Simulation summary

* Sc4Ru3Cu (space group P4/mmm): r2SCAN meta-GGA electrons per atom (filled shells, Sc 3d) 1.8, band centre from the Fermi level (filled shells, Sc 3d) -1.91 eV, electrons per atom (filled shells, Ru 4d) 7.6, band centre from the Fermi level (filled shells, Ru 4d) -1.79 eV, electrons per atom (filled shells, Cu 3d) 9.7, band centre from the Fermi level (filled shells, Cu 3d) -3.29 eV
* kröhnkite-type Na2Cd(SeO4)2·2H2O: r²SCAN shifted to the HSE06 gap refractive index at long wavelengths 1.65, electronic permittivity 2.72, refractive index at 589 nm 1.67, birefringence at long wavelengths 0.027, birefringence at 589 nm 0.027, Abbe number 52
* monoclinic Lu2O3 (space group C2/m): r2SCAN meta-GGA calculated least direct gap 4.57 eV [experiment: Lu2O3 (Ia-3): band gap = 5.79 eV (optical spectra)]
* BiRu2O5 (space group P21): r²SCAN+rVV10 magnetic moment 0.02 μB/atom
* hexagonal Co(0001) on a PbBrF(001) substrate: r²SCAN+rVV10 with HSE06 band edges (remark: this method failed a lab check: a barrier's change between two metals on one substrate) electron barrier 0.717 eV, hole barrier 2.54 eV
* ScInPbCl6 (space group P312), +1.5% uniaxial strain along [0001], other dimensions held: HSE06 hybrid DFT calculated smallest direct gap 4.503 eV
* InAl2Sb3 (space group Cc): r²SCAN+rVV10 vibrational free energy (50 K) 31 meV/atom, vibrational free energy (100 K) 26 meV/atom, vibrational free energy (200 K) 4 meV/atom, vibrational free energy (298 K) -28 meV/atom, vibrational free energy (600 K) -170 meV/atom, vibrational free energy (1000 K) -417 meV/atom
* In6BrCl5 (space group C2/m): r²SCAN+rVV10 volume 29.6 Å³/atom
* La5InSn3 (space group P63/mcm): r2SCAN meta-GGA field gradient Vzz (In) -3.91 ×10²¹ V/m², field gradient's asymmetry (In) 0.00, quadrupole coupling size (In) 73.0 MHz, highest NQR line (In) 12.2 MHz, field gradient Vzz (Sn) -7.38 ×10²¹ V/m², field gradient's asymmetry (Sn) 0.00
* K2Pt(CN)6 (space group P-31m): r2SCAN meta-GGA static dielectric constant 3.3
* Sr2FePdO6 (space group R-3): r2SCAN meta-GGA largest atomic moment 3.00 μB, magnetisation 0.00 T, size of the spin polarisation at Fermi level 0.00 %, lead of parallel spins over the best other order -18 meV per magnetic atom
* Hf2S3 (space group R-3): HSE06 hybrid DFT calculated band gap 0.00 eV